Simulation summary

Crystal & Space group & Case & experiment & Method & Remark & Result \\
\hline
C6H6N4O & P21/c, No. 14 & - & volume = 10.72 Å³/atom (293 K, diffraction) & r2SCAN+rVV10 & - & volume 10.0 Å³/atom \\
Ba2SrIn2 & P-3m1 & - & - & vdW-DF3-opt2 & - & energy of formation -0.36 eV/atom \\
ZnLaPO & P4/nmm, No. 129 & - & - & r²SCAN & - & mean phonon frequency (La) 134 cm-1; mean phonon frequency (Zn) 132 cm-1; mean phonon frequency (P) 241 cm-1; mean phonon frequency (O) 377 cm-1 \\
RbSbP2O8 & P-3, No. 147 & - & - & r2SCAN shifted to the HSE06 gap & - & refractive index at long wavelengths 1.61; electronic permittivity 2.60; refractive index at 589 nm 1.63; birefringence at long wavelengths 0.048; birefringence at 589 nm 0.054; Abbe number 55 \\
VIn2O5 & Pna21, No. 33 & absolute temperature 300 K & - & r2SCAN+U & - & median free path (heat carriers) 48 nm; median speed (heat carriers) 3.1 km/s; median lifetime (heat carriers) 12 ps \\
AgCaSb & P-62m, No. 189 & 121Sb nuclear gamma resonance (NGR) spectrum & - & r²SCAN & - & mean isomer shift against InSb 1.35 mm/s \\
VBi4Te7 & P-3m1, No. 164 & - & - & r2SCAN+rVV10 & - & mean field temperature 181 K; Curie Weiss temperature 181 K; magnon bandwidth 47 meV \\
Pm-3m HoHg(110) on R-3c Al2O3(01-12) & - & - & - & r2SCAN+rVV10 with HSE06 band edges & this method failed a lab check: a barrier's change between two metals on one substrate; 4f levels left out & electron barrier 3.15 eV; hole barrier 5.05 eV \\
HfZrTiNiPd3As4 & Pm & - & - & r²SCAN & - & plasma frequency 0.93 eV; rms Fermi velocity 2.55 ×10⁵ m/s; resistivity times mean free path 150 ×10⁻¹⁶ Ω m²; lowest plasma frequency 0.71 eV; highest plasma frequency 1.08 eV; resistivity times mean free path along best axis 105 ×10⁻¹⁶ Ω m² \\
Rh2Y2O7 & Fd-3m, No. 227 & - & - & r²SCAN & - & nearest neighbours (Rh–O) 1.99 Å; nearest neighbours (Y–O) 2.19 Å \\
HfCuTlSe3 & Cmcm, No. 63 & - & - & r²SCAN & - & highest phonon frequency 221 cm-1; highest longitudinal phonon frequency at gamma 220 cm-1; mean phonon frequency 116 cm-1; Debye temperature of the mean phonon frequency 223 K; widest phonon gap 0 cm-1; zero point energy 21.7 meV/atom \\
rhombohedral perovskite AlPrO3 & - & - & - & HSE06 & 4f levels left out & computed least direct gap 5.50 eV \\
WMoSe4 & P-3m1 & electrons & - & r2SCAN + SOC & The undoped crystal's own electrons and holes change the coefficient by 10 μV/K or more up to 10¹⁸ per cm³ at 900 K, and the second set's often at heavier doping and lower temperature too. Those values hang on the gap, and on giving electrons and holes the same relaxation time. r2SCAN usually makes a gap too narrow. HSE06 gives these bands a gap of 1.31 eV & Seebeck coefficient at 900 K (doping 1e+18 per cm³) -448 μV/K; Seebeck coefficient at 900 K (doping 1e+19 per cm³) -534 μV/K; Seebeck coefficient at 900 K (doping 1e+20 per cm³) -342 μV/K; Seebeck coefficient at 900 K (doping 1e+21 per cm³) -158 μV/K \\
RbSe3 & P-1 & - & - & MS-B86bl & doubtful: it includes the strain energy of another functional's geometry & energy of formation -0.52 eV/atom \\
SnPd2Ca & P63/mmc, No. 194 & - & - & r²SCAN & - & bulk modulus 66 GPa \\
PtNi4Ca2As3 & P-4m2, No. 115 & - & - & r²SCAN & - & resistivity times mean free path along worst axis 25.0 ×10⁻¹⁶ Ω m² \\
PtBa2Sb2 & C2/m, No. 12 & - & - & r2SCAN+rVV10 & - & resistivity times mean free path along worst axis 202 ×10⁻¹⁶ Ω m² \\
Pt3Sn–HfO2 interface & - & - & - & r2SCAN with HSE06 band edges & a learned potential made the glass; doubtful & hole barrier 3.12 eV \\
Fe6Y2Sr4O15 & Fmm2, No. 42 & - & - & r2SCAN+U & - & electron density of states mass 1.2 m_e; effective density of conduction states at 300 K 3.5e+19 per cm³; distance to the next conduction band of its spin 0.42 eV; hole mass 31 m_e; hole density of states mass 20 m_e; effective density of valence states at 300 K 2.3e+21 per cm³ \\
TaW & Pm-3m & - & - & PBEsol + SOC & - & phonon-limited resistivity at 300 K 6.1 μΩ cm \\
Cu2Ni & I4/mmm, No. 139 & keeping the NiAu2 lattice & - & HSE06 & - & lowest optical phonon at the zone centre (negative if imaginary) 84.43 cm⁻¹ \\
HfSi2Ge3N8 & C2/m, No. 12 & - & - & HSE12s+SOC & - & computed band gap 2.57 eV \\
brannerite-type V2CdO6 & - & F substituting for O (F_O), 4i site at (0.33, 0, 0.87) & - & r2SCAN with HSE06 band edges & further charges may be stable & zero phonon line (hole capture at charge 0) 2.36 eV; relaxation energy (hole capture at charge 0) 0.45 eV; mean phonon energy (hole capture at charge 0) 91 meV; lower bound on the Huang Rhys factor (hole capture at charge 0) 4.9; classical barrier to nonradiative capture (hole capture at charge 0) 2.04 eV; emission peak if radiative (hole capture at charge 0) 1.91 eV \\
CoFe3Nb2 & P63/mmc, No. 194 & at 12 GPa & - & PBEsol+SOC & - & net moment 0.31 μB/atom \\
CsCrVCl6 & P312 & - & - & r2SCAN+U+rVV10 & - & mean Bader basin volume (Cs) 38.3 Å³; mean Bader basin volume (Cr) 9.2 Å³; mean Bader basin volume (V) 11.2 Å³; mean Bader basin volume (Cl) 29.6 Å³ \\
NbTi8 & I4/mmm, No. 139 & - & - & r²SCAN & metallic, and in good metals electrons carry most of the heat & bulk over shear modulus 3.72; longitudinal sound speed 5.65 km/s; transverse sound speed 2.51 km/s; mean sound speed 2.84 km/s; Debye temperature 326 K; minimum lattice thermal conductivity 0.88 W/(m K) \\
AgCu2TaSe4 & P-42m & Se vacancy, in the growth that favours it most & - & r2SCAN+rVV10 with HSE06 band edges & - & formation energy with Fermi level at valence band top (charge +1) 2.95 eV; formation energy with Fermi level at valence band top (charge 0) 3.00 eV; formation energy with Fermi level at valence band top (charge -1) 4.89 eV; formation energy with Fermi level at valence band top (charge -2) 7.43 eV \\
CoBaTe2O8 & C2/m, No. 12 & - & - & r2SCAN+U & - & electrons per atom (filled shells, Ba 5p) 5.9; band centre from the valence band top (filled shells, Ba 5p) -11.08 eV; electrons per atom (filled shells, Co 3d) 7.1; band centre from the valence band top (filled shells, Co 3d) -2.18 eV; electrons per atom (filled shells, Te 5s) 0.7; band centre from the valence band top (filled shells, Te 5s) -9.27 eV \\
spinel Mg2GeO4 & - & vacancy on the O sublattice (VO) & - & DD-RSH-CAM & further charges may be stable & transition level above valence band (+2/+1) 3.68 eV; transition level below conduction band (+2/+1) 3.53 eV; transition level above valence band (+1/0) 4.03 eV; transition level below conduction band (+1/0) 3.18 eV \\
Zn2CdMgS4 & P-42m, No. 111 & - & - & PBEsol & - & static permittivity 8.6 \\
Sr3Ag4In4 & Immm & - & - & r²SCAN & - & nearest neighbours (Ag–In) 2.86 Å; nearest neighbours (Sr–Ag) 3.39 Å \\
SnKH & P21/m, No. 11 & - & - & r2SCAN+rVV10 & - & hole density of states mass 1.8 m_e; effective density of valence states at 300 K 6.1e+19 per cm³; distance to the next valence band 0.49 eV \\